DFT results

PBEsol gives cubic ZnSe (-1.5% equibiaxial strain in (001)) a lowest q = 0 optical phonon frequency ν_opt (minus sign if imaginary) of 212.7 1/cm, a lattice thermal conductivity (κxx + κyy + κzz)/3 at 300 K of 19.73 W/mK, a phonon thermal conductivity perpendicular to the c-axis at 300 K of 19.57 W/mK, a κL along the c axis at 300 K of 20.05 W/mK and a direction-averaged lattice contribution to the thermal conductivity at 300 K with every element isotopically pure of 20.80 W/mK. Experiment gives unstrained ZnSe (F-43m) a thermal conductivity of 18 W/(m K) (polycrystal, CVD), a thermal conductivity of 19 W/(m K) (300 K) and a thermal conductivity of 0.19 W/(cm K), or 19 W/(m K) (298 K).
PBE gives cubic NiS2 a heat of formation of -0.25 eV/atom. In experiments on NiS2 (Pa-3), the formation enthalpy is -131.4 kJ/mol (298 K).
r2SCAN predicts that Y3GaO6 [Cmc21] has a mean atomic volume of 13.2 Å3/atom.
PBE predicts that K4Ag6Se5 [Amm2] has a mean atomic volume of 42.3 Å3/atom.